According to HSE06, SnGe₂F₆ (space group C2/c) has a calculated smallest valence-to-conduction band separation at the same k-point of 4.76 eV, a calculated band gap including spin-orbit coupling of 4.58 eV and a calculated minimum vertical band gap in the presence of SOC of 4.74 eV.

According to r2SCAN, AlInAu₂Th (space group P4/nmm) has a calculated density of 11.81 g/cm³, a signed distance to the hull of all other phases (positive above) of -10 meV atom⁻¹, a cohesive energy (E_coh) of 4.45 eV/atom and a total DOS at the Fermi energy of 0.37 per eV per atom.

According to SCAN+rVV10, ZrO2 (space group P42/nmc) (at 5 GPa) has a V/N of 10.9 A^3/atom. When ZrO2 (P42/nmc) at ambient pressure is measured, the volume is 11.13 Å³/atom (diffraction).

According to r2SCAN, MnRuPt6 (space group C2/m) has a formation enthalpy of -0.21 eV/atom.

At the HSE06+D3 level, a sheet of Ge2PtS2Te2 (space group C2/m) (2 layers) shows a calculated direct band gap of 1.468 eV.

At the r2SCAN with HSE06 band edges level, Mn on Y's site in YAlO3 (space group Pnma) shows a zero-phonon energy for electron capture at a centre of charge 0 of 5.03 eV, a lattice reorganization energy λ (e⁻ capture, initial q = 0) of 1.85 eV, an avg. phonon energy (e⁻ capture at q = 0) of 59 meV, a HR factor S, lower limit (e⁻ capture, charge state 0) of 31.1, a classical barrier for electron capture by multiphonon emission at a center of charge 0 of 1.37 eV and a PL band maximum ħω_max for radiative capture of a CBM electron in charge state 0 of 3.18 eV.

According to r2SCAN, CuRbC₂ (space group P4₂/mmc) has a first-neighbor distance r(C–C) of 1.25 Å, a distance between the nearest copper and carbon atoms of 1.82 Å and a distance between the nearest rubidium and carbon atoms of 3.27 Å.

At the r2SCAN level, Co₃Fe (space group Imma) shows a zz component of the Fe electric-field-gradient tensor in its principal axis system of 0.83 ×10²¹ V/m² and a (Vxx − Vyy)/Vzz at the Fe site of 0.13.

At the r2SCAN level, antiperovskite SnFe₃C (space group Pm3̄m) shows an abs(m_spin) on Fe (SOC) of 2.20 Bohr magnetons.

According to r2SCAN, Al₂Mn (space group C2/c) has a distance between the nearest manganese and aluminum atoms of 2.64 Å.

According to r2SCAN+rVV10, PdKAsS₄ (space group I4/mcm) has an energy separation between the two highest valence bands of 0.19 eV.

According to r2SCAN, α-sodium tetraborate has a formation enthalpy of -2.52 eV/atom. In the lab, it shows a formation enthalpy of -3291 kJ/mol (triclinic, 298 K).

At the HSE06 level, TlGeS2 (space group Pnma) shows a calculated smallest valence-to-conduction band separation at the same k-point of 2.21 eV, a calculated band gap including spin-orbit coupling of 2.01 eV and a calculated minimum vertical band gap in the presence of SOC of 2.12 eV.

At the r2SCAN+U level, SnCoAc₂O₆ (space group C2/m) shows a me* along b of 1.1 m_e, an electron mass 6° off the ab-plane normal of 1.5 m_e and an electron mass 6° off the a-axis of 1.6 m_e.

According to r2SCAN-L, a Lu(Cr) center (14-fold site) in Cr (chromium) (space group Pm3̄n) (with 3.12% lutetium) has an average DOS within approximately ±0.4 eV of the Fermi level of 0.874 states/eV per atom.

At the PBEsol level, NiPtCoSi₃ (space group R3m) shows an average DOS within approximately ±0.4 eV of the Fermi level of 0.486 states/eV per atom.

According to PBEsol, Al₂GaInN₄ (space group P4̄2m) (at p = 2.5 GPa) has a lowest zone-center optical phonon frequency (negative if imaginary) of 152.6 cm⁻¹, an orientation-averaged phonon thermal conductivity at 300 K of 90.63 W/m-K, a lattice thermal conductivity κ⊥ (normal to c) at 300 K of 98.36 W/m-K, a c-axis κ_lat at 300 K of 75.16 W/m-K and a κl,avg (300 K, no isotope scattering) of 92.70 W/m-K.

At the r2SCAN level, Bi₁₄O₂₄Se (space group P1) shows a hole effective mass at 10° from the b axis of 4.9 m_e, a hole effective mass at 19° from the c* axis of 6.2 m_e and a hole effective mass mh* at 16° from [100] of 7.7 m_e.

At the r2SCAN level, Ni5Cu2Zn (space group I4/mmm) shows an imaginary part of the interband dielectric function at 0.5 eV of 95, an imaginary part of the interband dielectric function at 0.75 eV of 67, an imaginary part of the interband dielectric function at 1 eV of 51, an imaginary part of the interband dielectric function at 1.25 eV of 36, an imaginary part of the interband dielectric function at 1.5 eV of 26 and an imaginary part of the interband dielectric function at 2 eV of 19.

At the r2SCAN+rVV10 level, the rhombohedral Pd₂₀Te₇(101̄1)/orthorhombic Ta₃N₅(001) interface shows a closest atomic contact across the interface of 2.11 Å and an interfacial dipole shift of 0.91 eV.

At the r2SCAN level, IrRh₅ (space group Amm2) shows a reflectivity at 450 nm of 73 %, a reflectivity at 550 nm of 76 %, a reflectivity at 633 nm of 76 % and a reflectivity at 650 nm of 76 %.

According to r2SCAN+rVV10, the bcc V(110)/tetragonal CaMoO₄(001) interface (remark: this method failed a lab check: work of separation) has a work of separation per unit area of 2.71 J m⁻².

At the LDA level, TaAs (tantalum arsenide) (space group R3m) shows an average DOS within approximately ±0.2 eV of the Fermi level of 0.463 states/eV per atom and an average electron speed at the Fermi level of 3.061 10⁵ m/s.

According to HSE06, CuMnN (space group P4/nmm) (at p = 12 GPa) (remark: doubtful: it relaxed to a cell whose proportions differ from the given one's by over 8%) has a lowest zone-center optical phonon frequency (negative if imaginary) of 111.8 cm⁻¹.

At the r2SCAN level, Pd₂Y₅ (space group C2/c) shows a V/N of 27.6 A^3/atom.

According to r2SCAN, RuYCaSrO₆ (space group P2₁) has a formation enthalpy of -2.72 eV/atom.

According to r2SCAN, Pt₃DyB (space group P4mm) has an ε1 at 633 nm of 1.3 and an imaginary part of the relative permittivity at 633 nm of 37.

At the r2SCAN level, Rh₄Ba₂Sb₃As (space group P4̄m2) shows a total spin moment M_spin with spin–orbit coupling (SOC) of 0.71 μB per formula unit.

According to HSE06, NiK₂IO₆ (space group C2/m) has a maximum magnitude of the atomic-sphere moment μ(Ni) of 0.87 Bohr magnetons.

At the r2SCAN+rVV10 level, Yb₃SiO (space group Pnma) shows a rigidity modulus of 42 GPa and a Young's modulus of 107 GPa.

According to HSE06+D3(BJ), CuSF (space group C2/m) (remark: doubtful: it includes the strain energy of another functional's geometry) has a formation enthalpy of -0.68 eV/atom.

At the r2SCAN level, Al₁₅Mg₂Ca₂ (space group R3̄m) shows a mean Bader charge on calcium atoms of 1.35 e, a mean Bader charge on magnesium atoms of 1.51 e and a mean Bader charge on aluminum atoms of -0.38 e.